First-principles data

Y₂TiZnAs₂O₂ (#115) was studied in r2SCAN, where its compression modulus equals 87 GPa. C₅H₁₁CuNO₇S (#4) was studied in r2SCAN+rVV10, where its compression modulus equals 23 GPa. LaAuGa₆ (#123) was studied in PBEsol, where its compression modulus equals 84 GPa. Within r2SCAN, Zr4PdGa (I422) is found to have a compression modulus of 120 GPa. RbKNaBi (#216) was studied in MACE-MPA-0 (machine-learned potential), where its compression modulus equals 16 GPa. FeCoGa (#194) was studied in MACE-MPA-0 (machine-learned potential), where its compression modulus equals 172 GPa. Within r2SCAN+rVV10, Ni₂Se₃ (#163) is found to have a compression modulus of 76 GPa. La4Ir4NiPd (C2/m) was studied in SevenNet-0 (machine-learned potential), where its compression modulus equals 93 GPa. Within r2SCAN, Cd₄Al₆O₁₂Te (#217) is found to have a compression modulus of 107 GPa. Sr₂RhAg (#11) was studied in r2SCAN, where its compression modulus equals 38 GPa. BaNi₁₂B₆ (#166) was studied in r2SCAN, where its compression modulus equals 173 GPa. Y2Au6Al (P-3m1) was studied in r2SCAN, where its compression modulus equals 113 GPa. Within r2SCAN+rVV10, CuCrTiS₄ (#91) is found to have a compression modulus of 101 GPa. Ta₄C₃ (#160) was studied in r2SCAN, where its compression modulus equals 299 GPa. Within r2SCAN, V₈InC₄ (#12) is found to have a compression modulus of 210 GPa. 3C-SiC (F-43m) was studied in PBE+D3, where its compression modulus equals 222 GPa. As measured, it has a bulk modulus of 224 GPa (β (cubic)). Within r2SCAN, NbNiSn (#216) is found to have a compression modulus of 156 GPa. Sr4SnN4 (P-1) was studied in r2SCAN, where its compression modulus equals 74 GPa. Zn2SCl2 (P-3m1) was studied in rVV10, where its compression modulus equals 38 GPa. ScPtP (#62) was studied in r2SCAN, where its compression modulus equals 154 GPa. InTaO₄ (#30) was studied in r2SCAN, where its compression modulus equals 182 GPa. In the lab, InTaO4 (P2/c) shows a bulk modulus of 179 GPa (powder, X-ray diffraction under pressure). Pd₄Ag₄Au (#139) was studied in r2SCAN, where its compression modulus equals 142 GPa. Within r2SCAN+rVV10, La4YSe5 (I4/m) is found to have a compression modulus of 78 GPa. Within r2SCAN, AuSbAs₂ (#12) is found to have a compression modulus of 73 GPa.